Formula	Symmetry	System	Theory	Remark	Phonon-limited resistivity at 300 K [μΩ cm]	lab value
HfTi$_2$N$_3$	I4/mmm, No. 139	-	DFT (PBEsol)	-	24.1	-
WMo$_2$	P$\bar{3}$m1, No. 164	-	r2SCAN meta-GGA	-	5.5	-
NbMoN	P3m1, No. 156	-	DFT (PBEsol)	-	29.1	-
YMgPd$_2$	Fm$\bar{3}$m, No. 225	-	DFT (PBEsol)	-	14.8	-
Pd4Cu3Zn	Im-3m	-	DFT (PBEsol)	-	2.9	-
B2 ScAg	Pm$\bar{3}$m, No. 221	uniaxial [001] strain of +2%	r2SCAN meta-GGA	-	19.5	-
B2 CoAl	Pm-3m	+0.75% uniaxial strain along [110]	DFT (PBEsol)	-	3.8	unstrained CoAl (Pm-3m): resistivity 14 μΩ cm (295 K)
SrRh2Ge2	I4/mmm	-	DFT (PBEsol)	-	15.0	-
WTaC$_2$	Pmm2, No. 25	-	DFT (PBEsol)	-	26.5	-
Ru$_2$Al$_3$	I4/mmm, No. 139	-	DFT (PBEsol)	-	8.8	-
B2 TiRu	Pm$\bar{3}$m, No. 221	-	r2SCAN meta-GGA	-	5.3	-
body-centered cubic potassium	-	(110) biaxial strain, ε$_∥$ = -2.4%, ε$_⊥$ = 0	DFT (PBEsol)	-	4.5	unstrained K (Im-3m): resistivity 7.14 μΩ cm (300 K, electrical conductivity)
Li2SrCu2As2	R-3m	-	r2SCAN meta-GGA	-	56.3	-
LuScRuPt	F$\bar{4}$3m, No. 216	-	r2SCAN meta-GGA	-	3.9	-
YPd$_2$Si$_2$	I4/mmm, No. 139	-	DFT (PBEsol)	-	15.0	-
shandite-type Ni$_3$Sn$_2$S$_2$	-	(0001) biaxial strain, ε = +1.5%	DFT (PBEsol)	-	48.3	unstrained Ni3Sn2S2 (R-3m): resistivity 40 μΩ cm (polycrystal, 98% dense, 300 K, Linseis LSR3-800)
Sc$_2$TiSb$_3$	R$\bar{3}$m, No. 166	-	DFT (PBEsol)	-	42.3	-
Ta$_3$Si	Pm$\bar{3}$n, No. 223	same cell size and shape as V$_3$Si	DFT (PBEsol)	-	21.2	-
TaMo	Cmmm	on the lattice of WMo	DFT (PBEsol)	-	4.4	-
palladium ditelluride	P$\bar{3}$m1, No. 164	(0001) biaxial strain, ε = +1.6%	r2SCAN meta-GGA	-	25.3	unstrained PdTe2 (P-3m1): resistivity 23 μΩ cm (single crystal, 295 K, electrical transport)
H-phase Ti$_2$CAl	-	-	DFT (PBEsol)	-	11.3	resistivity 36 μΩ cm (211 MAX phase, 300 K)
L1₂-ordered Pt$_3$Ag	-	-	DFT (PBEsol)	-	7.5	-
BaAl$_4$	I4/mmm, No. 139	-	DFT (PBEsol)	-	23.9	-
PtNiAl$_3$	P3m1, No. 156	-	DFT (PBEsol)	-	5.8	-
copper	-	(001) biaxial strain, ε = -0.75%	DFT (PBEsol)	-	1.6	unstrained Cu (Fm-3m): resistivity 1.72 μΩ cm (bulk)
Ru$_2$Ti$_3$	I4/mmm, No. 139	same cell size and shape as Ru$_2$Al$_3$	DFT (PBEsol)	-	9.6	-
AuAg2In	P-3m1	-	DFT (PBEsol)	-	6.1	-
MoWC2	Pmm2	1 + 1 superlattice	DFT (PBEsol)	doubtful	9.3	-
palladium	-	(001) biaxial strain, ε = -2%	DFT (PBEsol)	-	8.0	unstrained Pd (Fm-3m): resistivity 10.7 μΩ cm (291 K, conductivity)
Ti$_6$CO$_2$	P$\bar{3}$1m, No. 162	-	r2SCAN meta-GGA	-	120.5	-
NaAlSi	P4/nmm, No. 129	-	DFT (PBEsol)	doubtful	94.0	resistivity 1660 μΩ cm (tetragonal anti-PbFCl type, in the basal plane, 300 K, electrical transport)
LiRhIn$_2$	Fm$\bar{3}$m, No. 225	-	DFT (PBEsol)	-	8.5	-